DFT results

tetragonal Sr$_5$Ge$_3$ (space group I4/mcm, #140) | r2SCAN meta-GGA | shear modulus: 22.8 GPa | Young's modulus: 55.5 GPa | Poisson ratio: 0.22 | density: 4.14 g/cm³ | hydrostatic bulk modulus: 32.3 GPa | universal anisotropy index: 0.29
hexagonal Sc$_5$Sn$_3$Se (space group P6$_3$/mcm, #193) | r2SCAN meta-GGA | shear modulus: 56.5 GPa | Young's modulus: 137 GPa | Poisson ratio: 0.21 | density: 5.44 g/cm³ | hydrostatic bulk modulus: 78.1 GPa
monoclinic CuTiTe$_2$ (space group P2$_1$/m, #11) | r2SCAN meta-GGA | shear modulus: 33.7 GPa | Young's modulus: 83.7 GPa | Poisson ratio: 0.24 | density: 6.48 g/cm³ | hydrostatic bulk modulus: 53.4 GPa | universal anisotropy index: 0.16
K2BaTa2O7 (space group I4/mmm) | r2SCAN meta-GGA | shear modulus: 60 GPa | Young's modulus: 152 GPa
Au2InAl (space group P21/m) | r2SCAN meta-GGA | shear modulus: 21.8 GPa | Young's modulus: 60.9 GPa | Poisson ratio: 0.40 | density: 11.7 g/cm³ | hydrostatic bulk modulus: 92.1 GPa | universal anisotropy index: 5.9
OsSbS (space group P21/c) | r2SCAN meta-GGA | shear modulus: 108 GPa | Young's modulus: 265 GPa | Poisson ratio: 0.22 | density: 10.2 g/cm³ | hydrostatic bulk modulus: 159 GPa | universal anisotropy index: 0.30; vs expt.: density 10.35 g/cm³ (arsenopyrite type, 298 K, X-ray density)
monoclinic Sr$_4$Zr$_4$O$_{11}$ (space group Pm, #6) | r2SCAN meta-GGA | shear modulus: 80.2 GPa | Young's modulus: 202 GPa | Poisson ratio: 0.26 | density: 5.32 g/cm³ | hydrostatic bulk modulus: 138 GPa | universal anisotropy index: 0.06
orthorhombic Nb$_3$S$_2$ (space group Pnma, #62) | r²SCAN+rVV10 | shear modulus: 80 GPa | Young's modulus: 210 GPa
tetragonal ZrZn$_{11}$ (space group I4$_1$/amd, #141) | r2SCAN meta-GGA | shear modulus: 44 GPa | Young's modulus: 115 GPa
BaAuIn6 (space group P4/mmm) | r2SCAN meta-GGA | shear modulus: 20.5 GPa | Young's modulus: 53.9 GPa | Poisson ratio: 0.32 | density: 7.72 g/cm³ | hydrostatic bulk modulus: 48.7 GPa | universal anisotropy index: 0.18
C14H8N6O4Pb (space group P21212) | r²SCAN+rVV10 | shear modulus: 9.9 GPa | Young's modulus: 26.8 GPa | Poisson ratio: 0.36 | density: 2.75 g/cm³ | hydrostatic bulk modulus: 24.4 GPa | universal anisotropy index: 7.6
tetragonal Nb$_2$WO$_6$ (space group P4$_2$/mnm, #136) | r²SCAN+U | shear modulus: 87.5 GPa | Young's modulus: 234 GPa | Poisson ratio: 0.34 | density: 7.23 g/cm³ | hydrostatic bulk modulus: 242 GPa | universal anisotropy index: 2.2
orthorhombic GdPtAl (space group Pnma, #62) | r2SCAN meta-GGA | shear modulus: 38.4 GPa | Young's modulus: 104 GPa | Poisson ratio: 0.35 | density: 10.5 g/cm³ | hydrostatic bulk modulus: 117 GPa | universal anisotropy index: 0.53
Y2Ag3ScTe6 (space group C2/m) | r²SCAN+rVV10 | shear modulus: 11.6 GPa | Young's modulus: 32.4 GPa | Poisson ratio: 0.39 | density: 6.50 g/cm³ | hydrostatic bulk modulus: 50.1 GPa | universal anisotropy index: 6.1
tetragonal Pt$_4$Cu$_3$Si (space group I4/mmm, #139) | r2SCAN meta-GGA | shear modulus: 68 GPa | Young's modulus: 184 GPa
monoclinic KAl$_9$O$_{14}$ (space group P2$_1$/c, #14) | r2SCAN meta-GGA | shear modulus: 88.5 GPa | Young's modulus: 225 GPa | Poisson ratio: 0.27 | density: 3.24 g/cm³ | hydrostatic bulk modulus: 163 GPa | universal anisotropy index: 0.19
triclinic C$_{24}$H$_{34}$CoN$_2$O$_{10}$ (space group P$\bar{1}$, #2) | r²SCAN+rVV10 | shear modulus: 8.1 GPa | Young's modulus: 21.1 GPa | Poisson ratio: 0.30 | density: 1.59 g/cm³ | hydrostatic bulk modulus: 12.7 GPa | universal anisotropy index: 4.7
cubic V$_6$NiGa (space group Pm$\bar{3}$, #200) | r2SCAN meta-GGA | shear modulus: 92.2 GPa | Young's modulus: 239 GPa | Poisson ratio: 0.30 | density: 6.96 g/cm³ | hydrostatic bulk modulus: 194 GPa | universal anisotropy index: 0.24
tetragonal Mn$_4$Fe$_4$C (space group I4/mmm, #139) | r2SCAN meta-GGA | shear modulus: 77.1 GPa | Young's modulus: 201 GPa
tetragonal MnAg$_2$Au (space group I4/mmm, #139) | r2SCAN meta-GGA | shear modulus: 35.0 GPa | Young's modulus: 95.1 GPa | Poisson ratio: 0.36 | density: 11.5 g/cm³ | hydrostatic bulk modulus: 113 GPa | universal anisotropy index: 2.2
monoclinic Sr$_{15}$Cu$_8$CdO$_{24}$ (space group C2, #5) | r²SCAN+U | shear modulus: 58 GPa | Young's modulus: 148 GPa
triclinic Ag$_4$NiF$_7$ (space group P$\bar{1}$, #2) | r²SCAN+U | shear modulus: 16.0 GPa | Young's modulus: 44.1 GPa | Poisson ratio: 0.37 | density: 6.43 g/cm³ | hydrostatic bulk modulus: 43.7 GPa | universal anisotropy index: 5.1
monoclinic SrAuSn$_2$ (space group P2$_1$/m, #11) | r2SCAN meta-GGA | shear modulus: 24.2 GPa | Young's modulus: 63.4 GPa | Poisson ratio: 0.31 | density: 7.88 g/cm³ | hydrostatic bulk modulus: 53.3 GPa | universal anisotropy index: 0.53
AcTiAsO2 (space group Cmcm) | r2SCAN meta-GGA | shear modulus: 69.2 GPa | Young's modulus: 175 GPa | Poisson ratio: 0.26 | density: 7.48 g/cm³ | hydrostatic bulk modulus: 122 GPa | universal anisotropy index: 0.25
tetragonal Hf$_4$CuZn (space group P4/mmm, #123) | r2SCAN meta-GGA | shear modulus: 62.1 GPa | Young's modulus: 159 GPa | Poisson ratio: 0.28 | density: 12.2 g/cm³ | hydrostatic bulk modulus: 123 GPa | universal anisotropy index: 0.69
tetragonal Cu$_5$AlGe (space group P4/mmm, #123) | r2SCAN meta-GGA | shear modulus: 43.1 GPa | Young's modulus: 116 GPa | Poisson ratio: 0.35 | density: 7.47 g/cm³ | hydrostatic bulk modulus: 131 GPa | universal anisotropy index: 2.6
baryte (barium sulfate) | r2SCAN meta-GGA | shear modulus: 20.2 GPa | Young's modulus: 54.2 GPa | Poisson ratio: 0.35 | density: 4.45 g/cm³ | hydrostatic bulk modulus: 58.4 GPa | universal anisotropy index: 2.1; vs expt.: shear modulus 22.8 GPa (barite, isotropic polycrystal average), Young's modulus 57.8 GPa (barite, polycrystal, natural massive barite), Poisson's ratio 0.32 (barite, isotropic polycrystalline average), density 4.5 g/cm³ (rhombic), bulk modulus 58.6 GPa (barite-type orthorhombic, powder, 300 K, high-pressure x-ray diffraction)
tetragonal beryllium telluride (BeTe) (space group P4$_2$/mnm, #136) | r2SCAN meta-GGA | shear modulus: 26.4 GPa | Young's modulus: 68.1 GPa | Poisson ratio: 0.29 | density: 4.77 g/cm³ | hydrostatic bulk modulus: 53.2 GPa | universal anisotropy index: 0.98; vs expt.: BeTe (zinc blende (B3), F-43m): bulk modulus 66.8 GPa (powder, 300 K); BeTe (zincblende, F-43m): density 5.09 g/cm³ (calculated (X-ray) density)
orthorhombic lithium metasilicate (Li$_2$SiO$_3$) (space group Cmc2$_1$, #36) | r2SCAN meta-GGA | shear modulus: 55 GPa | Young's modulus: 135 GPa
monoclinic Ca$_2$HgSe$_3$ (space group Cc, #9) | r²SCAN+rVV10 | shear modulus: 5 GPa | Young's modulus: 15 GPa
tetragonal HfCo$_2$SiB (space group I4mm, #107) | r2SCAN meta-GGA | shear modulus: 144 GPa | Young's modulus: 358 GPa | Poisson ratio: 0.24 | density: 9.68 g/cm³ | hydrostatic bulk modulus: 230 GPa | universal anisotropy index: 0.23
tetragonal Ca$_5$MnBi$_2$N$_2$ (space group P4/mmm, #123) | r²SCAN+rVV10 | shear modulus: 51.9 GPa | Young's modulus: 122 GPa